formula  symmetry  case  functional  remark  result  experiment
N5Y6  C2/m  gap: HSE06  an index that was given by hand  with an index that was given by hand  mask's difference in best focus between two pitches 10.9 nm; thickness for an optical density of 3 at 193 nm 86 nm; contrast of the mask's dense lines 100 %; film's refractive index n at 193 nm 3.80  -
FLuS  R-3m  -  HSE06  -  magnetic moment 0.00 μB/atom  -
BaSi2  P4332  -  r²SCAN  -  shear modulus 38.4 GPa; Young's modulus 94.0 GPa; Poisson ratio 0.23; density 4.20 g/cm³; hydrostatic bulk modulus 57.0 GPa; universal anisotropy index 0.36  BaSi2 (Pnma): bulk modulus = 27.9 GPa; BaSi2 (orthorhombic BaSi2 type, Pnma): density = 3.68 g/cm³
O5PbSr3  P-43m  -  WC  doubtful: it includes the strain energy of another functional's geometry  formation energy -2.19 eV/atom  -
BaCuPt  P-6m2  -  r²SCAN  -  mean Bader basin volume (Ba) 26.0 Å³; mean Bader basin volume (Pt) 29.6 Å³; mean Bader basin volume (Cu) 18.5 Å³  -
C2MgN4Zn  R-3m  -  r²SCAN  -  electron effective mass 0.84 m_e  -
K3SbO4  P-43n  -3% biaxial strain in the (001) plane  r²SCAN  -  calculated band gap 3.35 eV  -
F30SeSr7Y6  R-3  -  r²SCAN  -  bulk modulus 94 GPa  -
Mg2P4SiSn(110) surface  I-4  P-terminated, with MgSn beneath, from the bulk band edges  r²SCAN  -  surface electron affinity 3.67 eV  -
CdCu2Se2Te2Ti  Fmm2  -  PET-MAD-S 1.6 (machine-learned potential)  -  formation energy -0.55 eV/atom  -
MoRu3V4  Pmmm  -  r²SCAN  -  magnetic moment 0.17 μB/atom  -
B2 potassium iodide  -  -  r2SCAN+rVV10  -  electron effective mass 0.31 m_e  KI (rock salt, Fm-3m): electron mass = 0.54 m_e (polaron mass)
Hg3S4Zn  P-43m  Fe-for-Zn substitution  r2SCAN+rVV10 with HSE06 band edges  -  transition level above valence band (+1/0) 0.96 eV; transition level below conduction band (+1/0) 0.09 eV  -
Re(0001) on Ga2O3(010) (β-gallia structure)  -  -  r2SCAN+rVV10  this method failed a lab check: a work of adhesion's change between two substrates  work of separation 2.40 J/m²; work of adhesion (at most twice the metal's surface energy) 2.40 J/m²; contact angle 105 degrees  -
SSe3Sr4  P4/mmm  -  PET-OMAD-S (machine-learned potential)  -  lowest optical phonon at the zone centre (negative if imaginary) 48.70 cm⁻¹; mean lattice thermal conductivity at 300 K 7.973 W/(m K); lattice thermal conductivity across the c axis at 300 K 8.627 W/(m K); lattice thermal conductivity along the c axis at 300 K 6.666 W/(m K); mean lattice thermal conductivity at 300 K with a single isotope of each element 8.165 W/(m K)  -
Ga2Se3  C2/m  -  r2SCAN+rVV10  -  formation energy -0.60 eV/atom  Ga2Se3 (phase not stated): formation enthalpy = -406 kJ/mol